When electrons in In₂Ca₃As₄ [Pnnm] is calculated with HSE06 with spin–orbit coupling, the thermopower S with 1e+18 carriers/cm³ at 300 K is -212 uV/K, the thermopower S with 1e+19 carriers/cm³ at 300 K is -77 uV/K and the thermopower S with 1e+20 carriers/cm³ at 300 K is -84 uV/K.

When PdKCsH₂ [I4mm] is calculated with r2SCAN, the energy above the convex hull is 28 meV atom⁻¹, the energy of cohesion is 2.35 eV atom⁻¹ and the crystal density is 3.78 g/cm^3.

We ran r2SCAN on BaSi₂ [Pnma] and found that its ΔEf is -0.5 eV atom⁻¹. Experiment gives it a formation enthalpy of -140 kJ/mol (powder, Knudsen effusion vapour pressures).

We ran HSE06 on CrSrCsO₄ [P2₁/m] and found that its computed band gap Eg is 2.2 eV.

When Cd₂SeTe [I4̄2d] is calculated with r2SCAN, the lowest zone-centre optic mode frequency (negative when imaginary) is 38.51 cm-1.

We ran HSE12s on VNi2Si2 [I4/mmm] (remark: doubtful) and found that its lowest zone-centre optic mode frequency (negative when imaginary) is 167.9 cm-1.

When Al₂ZnPt₄Mg [R3̄m] is calculated with r2SCAN (remark: elastically unstable), the elastic modulus c11 is 262 GPa, the elastic modulus c12 is 164 GPa, the elastic modulus c13 is 125 GPa, the elastic modulus c33 is 296 GPa, the elastic modulus c44 is 12.4 GPa and the elastic modulus c14 is -52.3 GPa.

We ran r2SCAN on the (011) surface of TlNa₃Cs₂O₄ [P2₁/c] (outermost layer O, subsurface Na) and found that its outward relaxation of surface O atoms relative to the slab center is -0.51 Å.